First-principles data

crystal  symmetry  system  functional  remark  computed band gap [eV]  measured
NaH4BO4  I41/a  -  r2SCAN+rVV10  -  6.1  -
NaCl-type CuCl  -  -  PBE+U  -  1.7  CuCl (γ, cubic): band gap 3.4 eV (direct, at low temperature)
Cd2CaAs2  P-3m1, No. 164  using the CaCd2Sb2 cell parameters  TASK  -  0.9  -
CdZnTe2  P3m1  (11-20) surface, 4.5 Å film  GGA-PBE  -  2.4  -
Sn4Cs2Se9  P1, No. 1  -  HSE  -  1.6  -
MoO2(OH)  P1  -  HSE  -  1.3  -
Pb2C2O4Cl2  C2/m, No. 12  -  HSE  -  4.5  -
V2Sr3O8  R-3m, No. 166  -  DD-r2SCANH with spin-orbit coupling  -  6.6  band gap 3.75 eV (powder, UV-vis diffuse reflectance)
Sr2Sc2B4O11  P-1, No. 2  -  DD-r2SCANH with spin-orbit coupling  -  8.3  -
B1 NbC  -  at a pressure of 3 GPa  GGA-PBEsol  -  0.0  NbC (NaCl type, Fm-3m) at ambient pressure: band gap 0 eV (a metal, no gap)
Se  Pmma, No. 51  -  revPBE+SOC  -  0.0  Se (hexagonal, P3121): band gap 1.74 eV (300 K)
SnIn3Pd8  P-6m2, No. 187  at a pressure of 4 GPa  SCAN  -  0.0  -
PbGe5  P21, No. 4  -  LDA  -  0.0  -
ZnCs3Cl5  I4/mcm, No. 140  +3% axial strain along [110] at fixed cross-section  GGA-PBEsol  -  4.3  -
AuCu3-type YIn3  Pm-3m  -  GGA-PBEsol  -  0.0  band gap 0 eV (L1_2, a metal, no gap)
Ca2H3AsO6  P-62m, No. 189  -  r²SCAN  doubtful: two programs disagree under PBEsol  1.6  -